DFT results

LiLa4AuO8 in Cmmm was studied in r2SCAN, where its molar heat capacity at constant volume at 50 K equals 57 J/(mol K), its molar heat capacity at constant volume at 100 K equals 141 J/(mol K), its molar heat capacity at constant volume at 200 K equals 246 J/(mol K), its molar heat capacity at constant volume at 298 K equals 293 J/(mol K), its molar heat capacity at constant volume at 600 K equals 333 J/(mol K) and its molar heat capacity at constant volume at 1000 K equals 343 J/(mol K).
Within r2SCAN+rVV10, BaMg2P2 in P-3m1 is found to have a molar heat capacity at constant volume at 50 K of 25.5 J/(mol K), a molar heat capacity at constant volume at 100 K of 64.0 J/(mol K), a molar heat capacity at constant volume at 200 K of 102.0 J/(mol K), a molar heat capacity at constant volume at 298 K of 113.5 J/(mol K), a molar heat capacity at constant volume at 600 K of 121.5 J/(mol K) and a molar heat capacity at constant volume at 1000 K of 123.5 J/(mol K).
Sr6InCr(BO3)6 in R-3, #148 was studied in r2SCAN+U, where its molar heat capacity at constant volume at 50 K equals 86 J/(mol K), its molar heat capacity at constant volume at 100 K equals 243 J/(mol K), its molar heat capacity at constant volume at 200 K equals 432 J/(mol K), its molar heat capacity at constant volume at 298 K equals 538 J/(mol K), its molar heat capacity at constant volume at 600 K equals 688 J/(mol K) and its molar heat capacity at constant volume at 1000 K equals 752 J/(mol K).
Within r2SCAN+rVV10, Mg2Al2Se4S in P-3m1, #164 is found to have a molar heat capacity at constant volume at 50 K of 54.0 J/(mol K), a molar heat capacity at constant volume at 100 K of 120.6 J/(mol K), a molar heat capacity at constant volume at 200 K of 182.7 J/(mol K), a molar heat capacity at constant volume at 298 K of 203.4 J/(mol K), a molar heat capacity at constant volume at 600 K of 218.7 J/(mol K) and a molar heat capacity at constant volume at 1000 K of 222.3 J/(mol K).
Within r2SCAN+rVV10, GaSbO3 in R-3, #148 is found to have a molar heat capacity at constant volume at 50 K of 15.0 J/(mol K), a molar heat capacity at constant volume at 100 K of 39.5 J/(mol K), a molar heat capacity at constant volume at 200 K of 75.5 J/(mol K), a molar heat capacity at constant volume at 298 K of 95.0 J/(mol K), a molar heat capacity at constant volume at 600 K of 115.5 J/(mol K) and a molar heat capacity at constant volume at 1000 K of 121.0 J/(mol K).
HfZr2Ni4Sb4 in I-42m, #121 was studied in r2SCAN, where its molar heat capacity at constant volume at 50 K equals 68 J/(mol K), its molar heat capacity at constant volume at 100 K equals 170 J/(mol K), its molar heat capacity at constant volume at 200 K equals 240 J/(mol K), its molar heat capacity at constant volume at 298 K equals 258 J/(mol K), its molar heat capacity at constant volume at 600 K equals 271 J/(mol K) and its molar heat capacity at constant volume at 1000 K equals 273 J/(mol K).
monoclinic CsHSO4 was studied in r2SCAN, where its molar heat capacity at constant volume at 50 K equals 46.9 J/(mol K), its molar heat capacity at constant volume at 100 K equals 66.5 J/(mol K), its molar heat capacity at constant volume at 200 K equals 88.9 J/(mol K), its molar heat capacity at constant volume at 298 K equals 107.1 J/(mol K), its molar heat capacity at constant volume at 600 K equals 140.7 J/(mol K) and its molar heat capacity at constant volume at 1000 K equals 157.5 J/(mol K).
Y2Cu2O5 in C2/m, #12 was studied in r2SCAN, where its molar heat capacity at constant volume at 50 K equals 29.7 J/(mol K), its molar heat capacity at constant volume at 100 K equals 81.9 J/(mol K), its molar heat capacity at constant volume at 200 K equals 150.3 J/(mol K), its molar heat capacity at constant volume at 298 K equals 181.8 J/(mol K), its molar heat capacity at constant volume at 600 K equals 212.4 J/(mol K) and its molar heat capacity at constant volume at 1000 K equals 219.6 J/(mol K). In experiments on Y2Cu2O5 (Pna21), the heat capacity is 184.3 J/(mol K) (powder, 298.15 K, adiabatic calorimetry).
Heusler Co2FeGa was studied in r2SCAN, where its molar heat capacity at constant volume at 50 K equals 12.0 J/(mol K), its molar heat capacity at constant volume at 100 K equals 47.6 J/(mol K), its molar heat capacity at constant volume at 200 K equals 81.2 J/(mol K), its molar heat capacity at constant volume at 298 K equals 90.8 J/(mol K), its molar heat capacity at constant volume at 600 K equals 97.6 J/(mol K) and its molar heat capacity at constant volume at 1000 K equals 98.8 J/(mol K).
RbMnBr3 in P63cm was studied in r2SCAN+U+rVV10, where its molar heat capacity at constant volume at 50 K equals 71.5 J/(mol K), its molar heat capacity at constant volume at 100 K equals 104.0 J/(mol K), its molar heat capacity at constant volume at 200 K equals 118.5 J/(mol K), its molar heat capacity at constant volume at 298 K equals 122.0 J/(mol K), its molar heat capacity at constant volume at 600 K equals 124.0 J/(mol K) and its molar heat capacity at constant volume at 1000 K equals 124.5 J/(mol K).
Ag2BeSiTe4 in I-4 was studied in r2SCAN+rVV10, where its molar heat capacity at constant volume at 50 K equals 85.6 J/(mol K), its molar heat capacity at constant volume at 100 K equals 132.0 J/(mol K), its molar heat capacity at constant volume at 200 K equals 170.4 J/(mol K), its molar heat capacity at constant volume at 298 K equals 184.0 J/(mol K), its molar heat capacity at constant volume at 600 K equals 195.2 J/(mol K) and its molar heat capacity at constant volume at 1000 K equals 197.6 J/(mol K).
Within r2SCAN, Mn in P4132, #213 is found to have a molar heat capacity at constant volume at 50 K of 4.9 J/(mol K), a molar heat capacity at constant volume at 100 K of 14.4 J/(mol K), a molar heat capacity at constant volume at 200 K of 21.4 J/(mol K), a molar heat capacity at constant volume at 298 K of 23.2 J/(mol K), a molar heat capacity at constant volume at 600 K of 24.5 J/(mol K) and a molar heat capacity at constant volume at 1000 K of 24.8 J/(mol K). Experiment gives Mn (P4132) a heat capacity of 26.5 J/(mol K) (β).